Measured properties

Sc2CrB2Rh5 (P4/mbm, Z = 2, diffraction) | lab-measured | unit-cell volume 266.6 Å³
Cu2ZnSiTe4 (tetragonal, I-42m, 16 atoms per cell) | lab-measured | unit-cell volume 421.3 Å³
EuO (Fm-3m, 8 atoms per cell, 10 K) | lab-measured | unit-cell volume 134.8 Å³
PbS (FCC, Fm-3m, 8 atoms per cell) | lab-measured | unit-cell volume 205.4 Å³
Cs2KPdF6 (tetragonal distorted elpasolite, I4/mmm, Z = 2) | lab-measured | unit-cell volume 380.6 Å³
YPdIn (Fe2P type, P-62m, Z = 3) | lab-measured | unit-cell volume 193.5 Å³
Nb3B2 (tetragonal, P4/mbm, Z = 2) | lab-measured | unit-cell volume 125.5 Å³
CoP3 (skutterudite, Im-3, Z = 8, 298 K) | lab-measured | unit-cell volume 456.9 Å³